NaCl-type AsSn, +1% uniaxial strain parallel to [001] / SevenNet-0 (machine-learned potential) / strain energy: 0.949 meV/atom / uniaxial stress (tension positive): 1.214 GPa
Sr2PaP2 [R-3m] / DFT (PBE) / calculated density: 4.98 g/cc / decomposition energy ΔEd (compound minus competing phases): 78 meV/atom / atomisation energy per atom: 4.43 eV/atom / N(EF): 1.23 per eV per atom
hafnium platinum selenide HfPtSe₄ [C2/m], isolated sheet, 2 layers thick / PBE+D3(BJ) / cleavage energy: 0.43 J/m2
Rb2BeF4 [Fddd] / r2SCAN meta-GGA / rubidium p-band centre (occupied states only): -6.98 eV
ClIS [C2/c] / a learned potential, harmonic, on a structure that the potential relaxed and DFT didn't / minimum optical mode frequency at Γ from a machine-learning force field (MLFF, imaginary modes negative): -3 cm^-1 / maximum phonon frequency at Γ from a machine-learned interatomic potential (no NAC): 548 cm^-1 / lowest vibrational wavenumber among modes that double the unit cell (machine-learned force field, negative when imaginary): -8 cm^-1 / most negative phonon frequency (MLIP, 0 if no imaginary modes): -10 cm^-1 / maximum phonon frequency (machine-learning potential): 548 cm^-1
delafossite AgInO₂, +1% isotropic strain within the (0001) plane / HSE06@PBE / calculated Eg: 1.55 eV [expt.: unstrained AgInO2 (R-3m): band gap = 2.0 eV]
CuAu-I Ga₀.₅Al₀.₅As / DFT (PBEsol) (remark: doubtful) / average ε∞: 11.64 / direction-averaged n(0): 3.412
dhcp Al [P63/mmc] / r2SCAN meta-GGA / cell volume per atom: 15.9 Å³ per atom [expt.: Al (Fm-3m): volume = 16.60 Å³/atom (diffraction)]
elpasolite F₆NaRb₂Sc / r2SCAN meta-GGA / cell volume per atom: 15.7 Å³ per atom
HgWO4 [I41/amd] / HSE06 hybrid DFT / calculated Eg (direct): 4.32 eV / calculated density: 8.14 g/cc / decomposition energy ΔEd (compound minus competing phases): 115 meV/atom [expt.: HgWO4 (monoclinic, C2/c): density = 9.212 g/cm³]
Cs2La3SbTe4 [R-3m] / r2SCAN+rVV10 / cell volume per atom: 41.1 Å³ per atom
TiTaCo6 [P-6m2] / DFT (PBEsol) / ΔHf: -0.26 eV/atom